{"formula": "Cl2 Ga1 Li1 Te1", "sg": "Pmn2₁, no. 31", "xc": "DD-RSH-CAM with spin-orbit coupling", "theoretical lowest direct band-to-band transition energy minus band gap in DD-RSH-CAM [eV]": 0.16}
{"formula": "TlBa2BiS4", "sg": "P2/c", "xc": "r2SCAN+rVV10", "formation energy [eV atom⁻¹]": -1.5}
{"formula": "LuTe", "sg": "P-6m2", "xc": "r2SCAN", "formation energy [eV atom⁻¹]": -1.3}
{"formula": "Ag1 Cu1 F11 Zr2", "sg": "Cmmm, no. 65", "xc": "r2SCAN", "mass density [g/cc]": 4.10, "decomposition energy ΔE_d (compound minus competing phases) [meV atom⁻¹]": 117, "atomisation energy per atom [eV atom⁻¹]": 4.97}
{"formula": "ordered W₀.₅Mo₀.₅", "sg": "P2₁/m, no. 11", "case": "(001)-oriented surface, 15.4 Å thick layer", "xc": "EAM (force field)", "surface energy γ [J/m²]": 3.1}
{"formula": "C1 Cl6 Mn5", "sg": "F-43m, no. 216", "xc": "r2SCAN+U", "mass density [g/cc]": 2.69, "decomposition energy ΔE_d (compound minus competing phases) [meV atom⁻¹]": 224}
{"formula": "wurtzite aluminum nitride", "case": "-1% (0001) biaxial strain", "measured": "unstrained AlN (P63mc): volume 10.43 Å³/atom (diffraction)", "xc": "PET-MAD-S 1.6 (machine-learned potential)", "cell volume per atom [Å^3/atom]": 10}
{"formula": "ordered Ge₀.₇₅Si₀.₂₅", "sg": "P-4m2, no. 115", "case": "uniaxial [001] strain of +1.5%", "xc": "HSE06", "theoretical min. direct gap [eV]": 1.327}
{"formula": "halite (sodium chloride)", "case": "-0.75% (001) biaxial strain", "xc": "LDA", "min. optical phonon freq. at Γ (imag. as negative) [cm-1]": 189.7}
{"formula": "Lu1 Pd3", "sg": "Pm-3m, no. 221", "xc": "r2SCAN", "r2SCAN plasma frequency [eV]": 4.95, "r2SCAN resistivity of a square wire of width 8 nm at 300 K [uOhm cm]": 19.8, "phonon contribution to the resistivity at 77 K (Ziman formula, r2SCAN meta-GGA) [uOhm cm]": 1.63, "phonon-limited (1/ρ)(dρ/dT) at T = 300 K from r2SCAN [% per K]": 0.35, "τ_Drude(300 K) [fs]": 23.0, "resistivity ratio of the least conductive to the most conductive direction at the r2SCAN level": 1}
{"formula": "NaNGeO", "sg": "R3m", "xc": "SCAN", "average electron effective mass [m_0]": 0.34}
{"formula": "Ga1 Nb1 Rh2", "sg": "Fm-3m, no. 225", "xc": "r2SCAN", "mass density [g/cc]": 10.23, "atomisation energy per atom [eV atom⁻¹]": 5.60, "DOS at the Fermi level [per eV per atom]": 0.89}
{"formula": "CaMg7B2", "sg": "P3m1", "xc": "r2SCAN, from the optical spectrum", "ω_p,intra [eV]": 4.86}
{"formula": "HfO(ClO2)2", "sg": "C2", "case": "no spin", "xc": "r2SCAN", "formation energy [eV atom⁻¹]": -1.1}
{"formula": "ordered PdGe₀.₅Si₀.₅", "sg": "Pmc2₁, no. 26", "xc": "LDA", "DOS near E_F (about ±0.4 eV) [states/eV per atom]": 0.273}
{"formula": "NaCu3Te2", "sg": "C2/m", "xc": "the Wannier-Mott model (on r2SCAN's masses and permittivity)", "Wannier exciton Bohr radius a_X [Å]": 42.4, "E_b (Wannier-Mott) [eV]": 0.017}
{"formula": "Ag1 Rh1 S2", "sg": "R3m, no. 160", "xc": "r2SCAN", "formation energy [eV atom⁻¹]": -0.4}
{"formula": "BN", "sg": "F-43m", "xc": "AFQMC on cohesion (against r2SCAN)", "AFQMC correction to the cohesive energy [eV atom⁻¹]": -0.02}
{"formula": "B20 cobalt monosilicide", "sg": "P2₁3, no. 198", "measured": "C11 345.3 GPa (single crystal, 300 K), C12 133.2 GPa (single crystal, 6.5 K, sound velocities), C44 118.5 GPa (single crystal, 6.5 K, sound velocities)", "xc": "PBEsol", "Hill shear modulus [GPa]": 128.0, "isotropic Young's modulus in the Voigt–Reuss–Hill (VRH) scheme [GPa]": 326.4, "elastic stiffness constant C11 [GPa]": 407.9, "elastic stiffness constant C12 [GPa]": 159.1, "elastic stiffness constant C44 [GPa]": 130.4, "Poisson's ratio (Hill)": 0.275}
{"formula": "chromium tantalate", "sg": "P2₁/c, no. 14", "xc": "r2SCAN+U", "mass density [g/cc]": 7.52}
{"formula": "Sn3Ge3Si4", "sg": "R3m", "xc": "PBE", "remark": "doubtful: it includes the strain energy of another functional's geometry", "formation energy [eV atom⁻¹]": 0.1}
{"formula": "rhombohedral iron(III) fluoride", "sg": "R-3c, no. 167", "measured": "density 3.52 g/cm³ (D0_12)", "xc": "r2SCANh", "theoretical smallest direct gap [eV]": 4.65, "mass density [g/cc]": 3.67}
{"formula": "As2 Au1 K5", "sg": "P6₃/mmc, no. 194", "xc": "HSE06", "theoretical smallest direct gap [eV]": 1.10}
{"formula": "pyrite iron(II) disulfide", "xc": "PBEsol", "theoretical min. direct gap [eV]": 0.359}